Computed values

Compound & Space group & Case & Theory & Remark & top zone-centre optical mode [1/cm] & experiment \\
\hline
SrZnPdGe$_{2}$ & No. 119 & - & PET-MAD-S 1.6 (machine-learned potential) & without LO-TO splitting & 204 & - \\
AlW$_{2}$C$_{2}$ & No. 71 & - & SevenNet-l3i5 (machine-learned potential) & doubtful: it relaxed to a cell whose proportions differ from the given one's by over 8%; without LO-TO splitting & 657 & - \\
Ni3CuAl4 & P4/mmm & - & optPBE-vdW & without LO-TO splitting & 347 & - \\
Ir$_{5}$Ru$_{3}$ & No. 123 & - & HSE06 hybrid DFT & without LO-TO splitting & 252 & - \\
C9H9Br2CuN2 & C2/m & - & r²SCAN+rVV10 & without LO-TO splitting & 3202 & - \\
MgTiO$_{3}$ & No. 63 & at the lattice parameters of MgGeO$_{3}$ & DFT (PBEsol) & without LO-TO splitting & 759 & unstrained MgTiO3 (R-3): highest zone-centre phonon = 714 cm⁻¹ (powder, 293 K, Raman spectroscopy) \\
ordered Mg$_{0.5}$Hg$_{0.5}$S & No. 115 & - & r2SCAN meta-GGA & without LO-TO splitting & 347 & - \\
Pr$_{3}$OsO$_{7}$ & No. 63 & - & r2SCAN meta-GGA & has imaginary modes; without LO-TO splitting & 772 & - \\
SrGaP & No. 129 & - & DFT (PBEsol) & without LO-TO splitting & 360 & - \\
BaLaON & No. 29 & - & r2SCAN meta-GGA & without LO-TO splitting & 510 & - \\
KAg2SbCl6 & R-3 & - & r2SCAN meta-GGA & without LO-TO splitting & 246 & - \\
stannite-type Cu$_{2}$CdSiTe$_{4}$ & - & - & HSE06 hybrid DFT & without LO-TO splitting & 367 & - \\
SrMg2InSn & I4mm & - & HISS+SOC & without LO-TO splitting & 235 & - \\
Rh$_{3}$Mg$_{2}$In & No. 123 & - & DFT (PBEsol) & without LO-TO splitting & 327 & - \\
La$_{2}$RuGe & No. 38 & - & HISS & without LO-TO splitting & 197 & - \\
Mg$_{2}$CdO$_{3}$ & No. 164 & 4 GPa & r2SCAN meta-GGA & without LO-TO splitting & 620 & - \\
FeInCrF$_{6}$ & No. 5 & - & r²SCAN+U & has imaginary modes; without LO-TO splitting & 511 & - \\
Zn$_{2}$PSe$_{4}$ & No. 121 & - & SevenNet-l3i5 (machine-learned potential) & without LO-TO splitting & 225 & - \\
LiHgPO4 & P-421m & - & r2SCAN meta-GGA & without LO-TO splitting & 1065 & - \\
SrCa2BN3 & P4/mmm & - & r2SCAN meta-GGA & without LO-TO splitting & 1706 & - \\
MgGePAs & No. 160 & - & PET-OMat-S (machine-learned potential) & without LO-TO splitting & 386 & - \\
AuAg3 & I4/mmm & -3% biaxial strain in the (001) plane & EAM (force field) & without LO-TO splitting & 172 & - \\
ordered LiGa$_{0.5}$Al$_{0.5}$O$_{2}$ & No. 82 & - & DFT (PBEsol) & without LO-TO splitting & 712 & - \\
TaCoIr$_{2}$ & No. 119 & - & r2SCAN meta-GGA & without LO-TO splitting & 197 & - \\